| Compound | Symmetry | System | Method | Remark | Result | experimental value |
|---|---|---|---|---|---|---|
| B3NO6 | P1 | - | HSE06 | - | theoretical bandgap 3.15 eV | - |
| glassy SiAlBaYOxNy (Si:Al:Ba:Y = 62:19:10:9, O:N = 53:47) | - | - | r²SCAN+rVV10 | a learned potential made the glass | ρ 3.487 g/cm³; E-modulus 132.996 GPa; average cation CN 4.683; average bond length 2.016 Å; energy of formation from the elements -2.210 eV atom⁻¹ | - |
| AgScS₂ | P-3m1, no. 164 | - | r2SCAN | - | incompressibility 78 GPa | - |
| C15H9Br3N2O2 | P1 | - | r²SCAN+rVV10 | - | me* at 3° from b 16 m₀; electron effective mass at 5° from [10−1] 33 m₀; electron effective mass at 11° from [1−11] 42 m₀ | - |
| B2 ScAu | - | - | r2SCAN | - | ΔEf -0.86 eV atom⁻¹ | formation enthalpy = -152 kJ/mol |
| RbHSO4 | Pc | - | HSE06 | - | theoretical bandgap 7.37 eV | - |
| Sc4Ru | R-3m | - | SevenNet-0 (machine-learned potential) | - | volume 21.1 Å^3/atom | - |
| ScCo₂Sn | I4/mmm, no. 139 | - | r2SCAN | - | incompressibility 126 GPa | - |
| TiWO₄ | P2/m, no. 10 | - | r²SCAN+U | - | C44 96.2 GPa; C55 249 GPa; C66 103 GPa; C15 4.2 GPa; C25 -14.4 GPa; C35 6.2 GPa | - |
| YAuSn | P6₃mc, no. 186 | - | r²SCAN + spin-orbit coupling | The undoped crystal's own electrons and holes change the coefficient by 10 μV/K or more up to 10²⁰ per cm³ at 300 K, up to 10²⁰ at 600 K and up to 10²⁰ at 900 K, and the second set's often at heavier doping and lower temperature too. Those values, of which some even have their sign reversed, hang on the overlap, and on giving electrons and holes the same relaxation time. r2SCAN can close a real gap. HSE06 gives these bands no gap | thermoelectric power of the undoped crystal at 300 K -17 μV K⁻¹; thermoelectric power of the undoped crystal at 600 K -20 μV K⁻¹; thermoelectric power of the undoped crystal at 900 K -18 μV K⁻¹ | - |
| ordered Cs₀.₅Rb₀.₅CdSb | P4mm, no. 99 | - | HSE06 | - | elastic tensor component C44 6.94 GPa; Γ-point frequency of the computational cell's topmost phonon branch 142.6 cm-1; VRH Poisson's ratio 0.257; longitudinal sound speed in the polycrystalline material 2.475 km/s; S-wave velocity of the polycrystalline material 1.415 km/s; Debye temperature derived from elastic moduli 141.5 K | - |
| Si₄CGe₃ | P3m1, no. 156 | - | r2SCAN | - | ΔEf 0.29 eV atom⁻¹ | - |
| Ca₂ZrSnS₆ | P2₁/c, no. 14 | (001) in-plane biaxial strain of +1.6% | HSE06@PBE | - | theoretical bandgap 1.41 eV | - |
| TlFe₂Se₂ | Cmcm, no. 63 | - | r2SCAN | - | VBM-referenced center of mass of the occupied Se 4p partial DOS -4.29 eV | - |
| ordered Cd₀.₂₅Zn₀.₇₅Se | P-43m, no. 215 | antisite selenium on the cadmium sublattice, at the chemical potential limit most favorable to the defect | r²SCAN with HSE06 band edges | further charges may be stable | E_form at the VBM (q = +2) 0.72 eV; E_form at the VBM (q = +1) 1.01 eV; E_form at the VBM (q = 0) 1.67 eV; E_form at the VBM (q = -1) 3.52 eV; E_form at the VBM (q = -2) 5.26 eV | - |
| glassy SiScLaOxNy (Si:Sc:La = 73:20:7, O:N = 77:23) | - | - | a learned potential | - | ρ 3.048 g/cm³; number density n 75.199 atoms/nm³; average cation coordination 4.521 | - |
| Nd₂BiN | P4/nmm, no. 129 | - | r²SCAN+rVV10 | - | incompressibility 70 GPa | - |
| Sr₅Si₃F | I4/mcm, no. 140 | - | r2SCAN | - | net magnetization 0.11 Bohr magnetons per atom | - |
| VWMo₂S₆Se₂ | P1, no. 1 | - | r²SCAN+D3(BJ) | - | DOS within ~0.4 eV of EF 0.332 states/eV per atom; Γ-point frequency of the computational cell's topmost phonon branch 419.6 cm-1; energy relative to the composition-weighted average of WMoS₃Se and VMoS₃Se in their Cm forms 0.120 meV atom⁻¹ | - |
| Ba₄AgCuO₆ | Cmcm, no. 63 | evaluated at temperature T = 600 K | r2SCAN | - | a-axis phonon thermal conductivity κph 2.0 W m⁻¹ K⁻¹; lattice thermal conductivity along [010] 1.7 W m⁻¹ K⁻¹; κ_lat (c axis) 1.8 W m⁻¹ K⁻¹ | - |
| paramontroseite vanadium dioxide | Pnma, no. 62 | - | r²SCAN+U | - | hole effective mass along the b axis 1.4 m₀; mh* along a 3.1 m₀; m*h,∥c 11 m₀ | - |
| Bi₂S₂Se | R-3m, no. 166 | +1.6% axial strain in the [1-100] direction | HSE06+D3(BJ) | - | theoretical bandgap 1.17 eV | - |
| ZnIn₂S₂Se₂ | P1, no. 1 | - | PBEsol | - | conduction-band effective mass 0.14 m₀ | - |
| Zr3Ga | Pm-3m | - | r2SCAN | - | EFG tensor eigenvalue Vzz for Zr -0.66 ×10²¹ V/m²; quadrupole asymmetry parameter for zirconium 0.00; magnitude of the Zr quadrupole coupling constant 2.79 MHz; maximum zirconium nuclear quadrupole resonance (NQR) frequency 0.837 MHz; EFG tensor eigenvalue Vzz for Ga 0.00 ×10²¹ V/m² | - |